Computed values

Crystal & Theory & Calculated energy gap [eV] & expt. \\
\hline
double perovskite Ba2MgMoO6 & HSE06 & 3.45 & band gap = 2.7 eV (powder, diffuse reflectance) \\